Computed values

Compound & Symmetry & System & measured & Theory & Remark & Result \\
\hline
L12 MnNi3 & Pm-3m & - & - & r2SCAN meta-GGA & - & mean coefficient of linear thermal expansion at 100 K 6.0 ppm/°C; mean coefficient of linear thermal expansion at 200 K 10.1 ppm/°C; mean coefficient of linear thermal expansion at 300 K 11.3 ppm/°C; mean coefficient of linear thermal expansion at 400 K 11.8 ppm/°C; mean coefficient of linear thermal expansion at 500 K 12.0 ppm/°C; mean coefficient of linear thermal expansion at 700 K 12.3 ppm/°C \\
Ag2NiGeS4 & P1 & at 300 K & - & r2SCAN meta-GGA & - & 100 × F_cubic/F_harmonic at classical thermal displacements 23; four-phonon percentage of the total scattering rate of heat-carrying phonons 24; percentage contribution of tunneling to thermal conductivity 22 \\
KMg4Sb3 & P4/mmm & at 2 GPa & - & GW (G0W0@HSE06) & - & computed minimum direct energy gap 1.537 eV \\
Ga0.4375In0.5625As/In0.4375Al0.375Ga0.1875As heterojunction, strained to InP (001) & - & - & - & HSE06+SOC & - & conduction band offset ΔEc (positive if lower in the first layer) 0.395 eV; valence band offset ΔEv (positive if lower in the second layer) 0.204 eV; computed Eg(first layer) 0.601 eV; computed Eg(second layer) 1.20 eV \\
Na5PS & P4/mmm & - & - & SOGGA & - & G_VRH 19.65 GPa; E_VRH 48.11 GPa; stiffness matrix element C11 62.23 GPa; stiffness matrix element C12 6.57 GPa; stiffness matrix element C13 20.22 GPa \\
C12H17MnN3 & P-1 & - & - & r2SCAN+rVV10 & - & convex hull distance ΔE_hull 163 meV atom⁻¹; E_coh per atom 4.62 eV atom⁻¹; density 1.48 g/cm³ \\
In3Al2AsSb4 & R3m & at 0.5 GPa & - & r2SCAN meta-GGA & doubtful: the gap is so narrow that the bands may be crossed or inverted & computed band gap 0.0 eV \\
AgWCl6 & P-1 & - & - & r2SCAN+U+rVV10 & - & mh* at 19° from [1−11] 0.96 mₑ; mh* at 4° from [110] 1.6 mₑ; mh* at 22° from [1−1−1] 3.0 mₑ \\
Cs2TlIrF6 & Fm-3m & - & - & HSE06 hybrid DFT & - & computed band gap 4.2 eV \\
calcium bromide & R-3m & - & - & HSE06+D3(BJ) & - & computed minimum direct energy gap 5.842 eV \\
melt-quenched amorphous In0.71W0.16Mg0.13O1.67 & - & - & - & r2SCAN+rVV10 & a learned potential made the glass & average Z*(In) 3.33 e; average Z*(Mg) 2.19 e; average Z*(O) -2.14 e; average Z*(W) 5.69 e \\
Tl4ZrS4 & P-1 & - & - & r2SCAN+rVV10 & - & Bader volume averaged over Tl sites 29.7 Å3; Bader volume averaged over Zr sites 12.8 Å3; Bader volume averaged over S sites 26.4 Å3 \\
K2UO2Se2 & C2/m & - & - & r2SCAN shifted to the HSE06 gap+SOC & - & computed E_onset − Eg 0.08 eV; photon energy at which the direct absorption coefficient reaches 10 μm⁻¹ 2.31 eV; direct absorption coefficient at 589 nm 3.0 per μm; ideal solar cell efficiency for a 0.5 μm thick absorber with direct absorption only 20.9 % \\
CaLaY2Ru & P4/mmm & - & - & r2SCAN meta-GGA & metallic, and in good metals electrons carry most of the heat & K/μ 2.16; longitudinal sound velocity vL 3.93 km/s; transverse sound velocity 2.11 km/s; mean sound speed 2.35 km/s; Debye temperature (ΘD) 217 K; minimum lattice thermal conductivity 0.43 W/mK \\
Nb2CoGe & P21/m & - & - & r2SCAN meta-GGA & - & C46 19.9 GPa \\
CuMnCrO4 & Imma & (011) face, a half-occupied layer of Mn termination above Cu & - & r2SCAN meta-GGA & - & work function Φ 3.8 eV \\
Co5Ir & Amm2 & - & - & r2SCAN meta-GGA & - & resistivity × MFP, worst axis 11.0 ×10⁻¹⁶ Ω m²; transport spin polarization 37 % \\
Au2In3Sn & P-4m2 & - & - & HISS & - & volume per atom 24 Å³ per atom \\
Sr6PtAg2 & P21/c & - & - & r2SCAN meta-GGA & - & PDOS(EF) of strontium 4d orbitals per eV per atom of Sr 0.59; PDOS(EF) of platinum 5d orbitals per eV per atom of Pt 0.053; PDOS(EF) of silver 4d orbitals per eV per atom of Ag 0.019 \\
K2AgSnF8 & P-1 & - & - & HSE06 hybrid DFT & - & computed min. direct gap 3.05 eV; computed band gap in the presence of spin-orbit coupling 3.00 eV \\
Ca2HoSbO6 & R3 & - & - & r2SCAN meta-GGA & - & occupation n_2p per O atom 5.1; centre of gravity of the occupied O 2p states with respect to the top of the valence band -1.49 eV \\
2H-gallium(II) sulfide & - & - & smallest direct gap = 2.92 eV (modulated reflectance at room temperature), band gap = 2.5 eV, density = 3.86 g/cm³ (298 K) & HSE06+D3 & - & computed min. direct gap 2.76 eV; computed band gap in the presence of spin-orbit coupling 2.18 eV; density 4.05 g/cm³; energy relative to competing phases -86 meV atom⁻¹ \\
PdFeO2 & R-3m & - & - & DFT (PBEsol) & doubtful & volume per atom 10 Å³ per atom \\
YScSe3 & Pnma & temperature: 600, bands: hse06, carriers: electrons, doping: 19 & - & perturbation theory (r2SCAN) & - & ion-clamped dielectric constant passed to AMSET 8.6 \\